Simulation summary

Q: What does DFT-r2SCAN give for the vanadium ruthenium germanide V12RuGe3 in No. 47?
A: The free-carrier plasma energy without interband screening is 2.29 eV, the minimum principal-axis bare plasma energy ħω_p,min is 2.11 eV, the lowest plasmon frequency is 20.51 eV, the localized surface plasmon resonance quality factor −ε_1/ε_2 at 633 nm is 0.19, the total solar absorptance of an opaque surface is 35 % and the T_vis of a 10 nm film is 15 %.

Task: estimate the PBEsol+U result for the lanthanum zinc rhodium oxide La2ZnRhO6 in No. 14.
Answer: largest ω_LO among the polar modes 628 cm⁻¹

Q: What does r2SCAN+rVV10 give for amorphous GeSeS (atomic ratio Ge:Se:S = 48:32:20) (remark: a learned potential made the glass)?
A: The mass density ρ_m is 4.32 g/cm^3.

Q: What does DFT-r2SCAN give for AgCd2ZnF8 in P-1?
A: The conduction-band effective mass 15° off the ac-plane normal is 14 m_0.

Task: estimate the r2SCAN+rVV10 result for amorphous Zn–Ge–Sn–O (18.1 at.% Zn, 11.4 at.% Ge, 9.8 at.% Sn and 60.6 at.% O) (remark: a learned potential made the glass).
Answer: optical dielectric constant 3.87 and zero-frequency dielectric constant 12.7

Task: estimate the DFT-r2SCAN result for the Nb-Mo-Ru compound Nb6MoRu5 in No. 71.
Answer: ε_1 at 633 nm 12 and ε″(633 nm) 34

Q: What does DFT-PBEsol give for V7Tc7Ni3Al4B14 in No. 38?
A: The net magnetization is 0.00 μB/atom.

Q: What does DFT-r2SCAN give for the strontium mercury fluoride SrHg4F12 in No. 204?
A: The unscreened plasma frequency is 2.49 eV, the root mean square (RMS) electron velocity on the Fermi surface is 3.68 ×10⁵ m/s, the ρ·λ is 29.6 ×10⁻¹⁶ Ω m² and the spin polarization of the current is -15 %.

Q: What does DFT-r2SCAN give for HfTiCu2Si4 in P4mm?
A: The g(E_F) is 0.41 per eV per atom.

Task: estimate the DFT-PBEsol result for Mn_Mo (8-fold site) in Ta-Mo compound TaMo4 in No. 139 (1 in 20).
Answer: energy of substitution 0.77 eV

Q: What does DFT-HSE06 give for the barium lanthanum niobium oxide Ba2LaNbO6 in No. 87 (+1.6% uniaxial strain along [100])?
A: The mean atomic volume is 16.1 Å³/atom.
Measurements on unstrained Ba2LaNbO6 (C2/m) find a volume of 16.10 Å³/atom (diffraction).

Task: estimate the DFT-r2SCAN result for the scandium gallium telluride ScGaTe3 in No. 62.
Answer: calculated energy band gap 0.89 eV

Task: estimate the DFT (LDA) result for KBrF2 in No. 12.
Answer: mean atomic volume 21.9 Å³/atom

Task: estimate the HSE06+SOC result for holes in Ca2AlTaO6 in P21/c.
Answer: thermopower at 600 K for a doping level of 1e+18 cm⁻³ 859 μV/K, thermopower at 600 K for a doping level of 1e+19 cm⁻³ 660 μV/K, thermopower at 600 K for a doping level of 1e+20 cm⁻³ 462 μV/K and thermopower at 600 K for a doping level of 1e+21 cm⁻³ 267 μV/K

Q: What does r2SCAN+U+rVV10 give for the cesium erbium vanadium bromide CsErVBr6 in No. 149?
A: The average electron effective mass is 8.00 m_0.

Task: estimate the DFT-HSE06 result for the Ni-Cu-Sn compound Ni2CuSn in No. 225 (remark: doubtful: it includes the strain energy of another functional's geometry).
Answer: formation energy -0.19 eV per atom

Q: What does r2SCAN+rVV10 give for BaV2F12 in C2?
A: The average QTAIM atomic volume of Ba is 22.6 Å³, the average QTAIM atomic volume of V is 5.7 Å³ and the average QTAIM atomic volume of F is 13.9 Å³.

Task: estimate the DFT-r2SCAN result for the hafnium carbide Hf4C3 in No. 12.
Answer: crystallographic density D_x 12.48 g/cm^3, ΔE vs. competing phases 13 meV per atom, atomisation energy per atom 7.87 eV per atom and total DOS at the Fermi energy 0.29 per eV per atom

Q: What does DFT-r2SCAN give for KHSe in P21/m (remark: doubtful: it relaxed to a cell whose proportions differ from the given one's by over 8%)?
A: The bulk modulus K is 14 GPa.

Q: What does DFT-r2SCAN give for the W-Cr-Al compound WCrAl2 in No. 99?
A: The density of states at the Fermi energy including spin-orbit interaction is 0.42 per eV per atom and the cohesive energy E_c including the spin-orbit interaction is 4.61 eV per atom.

Q: What does DFT-HSE06 give for O_F in BaSb2F12 (barium hexafluoroantimonate) in No. 2 (site 2i at 0.13 0.46 0.85) (remark: further charges may be stable)?
A: The charge-state transition level (0/-) referenced to the VBM is 4.28 eV and the charge-state transition level (0/-) under the CBM is 3.10 eV.

Q: What does r2SCAN+SOC give for the Hf-Co-Zn compound HfCo4Zn in No. 216?
A: The spin magnetisation is 0.84 T.

Task: estimate the r2SCAN+rVV10 result for C13H16N4O2 in No. 2.
Answer: ΔE_hull 127 meV per atom, atomisation energy per atom 4.87 eV per atom and crystallographic density D_x 1.43 g/cm^3

Task: estimate the r2SCAN+rVV10 result for TlSrPS4 in Pnma.
Answer: calculated smallest valence-to-conduction band separation at the same k-point 2.20 eV and calculated E_gap with SO coupling 2.09 eV

Task: estimate the DFT-r2SCAN result for the rubidium lead zinc fluoride Rb2PbZnF6 in No. 225 (at 2.5 GPa).
Answer: mean atomic volume 16.8 Å³/atom

Q: What does r2SCAN+U give for SrZnNi(PO4)2 in P-1?
A: The Zn NQCC (absolute value) is 18.0 MHz, the highest NQR transition frequency for Zn is 5.21 MHz, the electric field gradient V_zz at Ni is 4.01 ×10²¹ V/m², the η_Q(Ni) is 0.28, the Ni NQCC (absolute value) is 15.7 MHz and the highest NQR transition frequency for Ni is 7.97 MHz.

Q: What does DFT-r2SCAN give for the silver zinc scandium fluoride AgZnScF6 in No. 163 (at 300 K)?
A: The third-order force as a percentage of the second-order force for classical thermal displacements is 23, the 4ph percentage of the scattering rate of heat-carrying modes is 19 and the percentage contribution of tunneling to thermal conductivity is 29.

Task: estimate the r2SCAN+DMFT at 600 K with a fixed double counting result for Cu2MnAl Heusler alloy in No. 225.
Answer: DMFT magnetic-ion character of the band-edge states (lesser of the two edge values, 0 if there is no gap or a broad band defines it) 0.00 % and DMFT average long-lived local moment per Mn atom 3.20 Bohr magnetons

Q: What does r2SCAN+U give for the nickel scandium neptunium oxide NiSc2NpO8 in No. 12?
A: The mean Bader charge on nickel atoms is 1.52 e, the mean Bader charge on scandium atoms is 2.12 e, the mean Bader charge on neptunium atoms is 2.99 e and the mean Bader charge on oxygen atoms is -1.09 e.

Task: estimate the r2SCAN+rVV10 result for the (10-1) surface of Pt7Cu5 in C2/m.
Answer: vacuum work function 5.45 eV

Task: estimate the r2SCAN shifted to the HSE06 gap result for Cu4Ga3AlSe8 in P1.
Answer: calculated onset–gap separation (E_onset − E_gap) 0.10 eV, direct optical absorption onset E_onset at 10 μm⁻¹ 2.67 eV, α_dir(589 nm) 4.8 per μm and ideal solar cell efficiency for a 0.5 μm thick absorber with direct absorption only 28.1 %

Q: What does DFT-r2SCAN give for the copper magnesium oxide Cu11Mg4O15 in No. 6?
A: The K/μ is 1.77, the v_l is 5.77 km/s, the S-wave velocity V_S is 3.27 km/s, the average sound speed v_avg is 3.64 km/s, the Debye temp. is 503 K and the glass limit of κ_lat is 1.5 W/m·K.